First-principles data

Within r²SCAN+U, Mn4Sr7O13 in #14 is found to have an n-type DOS effective mass of 8.0 m₀, a conduction-band effective DOS at 300 K of 5.7e+20 cm⁻³, an energy offset of the next same-spin conduction band of 0.00 eV, an effective mass of a hole (m*h) of 38 m₀, a mdh* of 16 m₀ and a hole effective density of states (Nv) at 300 K of 1.7e+21 cm⁻³.
As measured, RuSe2 (Pa-3) has a formation enthalpy of -162.1 kJ/mol, or -0.5599 eV/atom (298.15 K, static decomposition pressures). ruthenium diselenide in #205 was studied in HSEsol, where its E_f equals -0.72 eV atom⁻¹.
Within DFT (PBEsol), PtV4 in #12 is found to have a calculated energy band gap of 0.00 eV.
Within r²SCAN+rVV10, LaPTe in Pnma is found to have an energy above hull (E_hull) of 15 meV/atom, an E_coh of 4.90 eV atom⁻¹, a mass per unit volume of 5.87 g/cm^3 and a ΔEf with SOC of -1.469 eV atom⁻¹.
Within r²SCAN+rVV10, melt-quenched amorphous Se-Si-Te-Ge (28 at.% Si, 19 at.% Te and 6 at.% Ge, balance Se) (remark: a learned potential made the glass) is found to have a mass density ρm of 3.759 g/cm^3, a Young's modulus (Y) of 13.418 GPa, a mean number of nearest neighbours of 2.670, an average bond length of 2.378 Å and a formation energy of -0.263 eV atom⁻¹.
Au3Mg4Na3Sb2O12 in #12 was studied in DFT (r2SCAN), where its calculated minimum direct band gap equals 1.30 eV.
Gold incorporated on the hafnium sublattice in monoclinic hafnium(IV) oxide in #14 was studied in r²SCAN with HSE06 band edges, where its trap level Et − Ev (1−/2−) equals 3.26 eV, its trap depth Ec − Et (1−/2−) equals 2.43 eV, its trap level Et − Ev (2−/3−) equals 3.77 eV and its trap depth Ec − Et (2−/3−) equals 1.92 eV.
CuSc3O6 in Ia-3 was studied in DFT (r2SCAN), where its magnetic moment equals 0.00 μB/atom.
Within DFT (r2SCAN), Au12PdMg3 in #123 is found to have a calculated band gap including spin-orbit coupling of 0.00 eV.
Within r²SCAN with HSE06 band edges, interstitial magnesium in ZnMg2S3 in #9 (remark: further charges may be stable) is found to have a zero-phonon transition energy for hole capture by the q = 0 defect of 2.75 eV, a structural relaxation energy after a defect of charge 0 captures a hole of 0.67 eV, a ⟨ħω⟩ (h⁺ capture, initial q = 0) of 37 meV, a lower bound on the Huang–Rhys factor S for hole capture in charge state 0 of 18.2, a ΔEb (classical, nonradiative hole capture, q = 0) of 1.60 eV and a luminescence band maximum for radiative capture of a hole by the defect with charge 0 of 2.07 eV.
Within DFT (r2SCAN), ScYC in #10 (+2.4% axial strain in the [010] direction) is found to have a lowest q = 0 optical phonon frequency ν_opt (minus sign if imaginary) of 121.3 1/cm.
Within r²SCAN with HSE06 band edges, chlorine incorporated on the oxygen sublattice in Y2K5Si4O13F in #11 (Wyckoff 2e, fractional coordinates (0.72, 0.25, 0.49), defect formation energy minimized over allowed chemical potentials) is found to have a formation energy at the VBM for charge state +1 of -1.52 eV, a formation energy at the VBM for charge state 0 of 3.56 eV and a formation energy at the VBM for charge state -1 of 7.92 eV.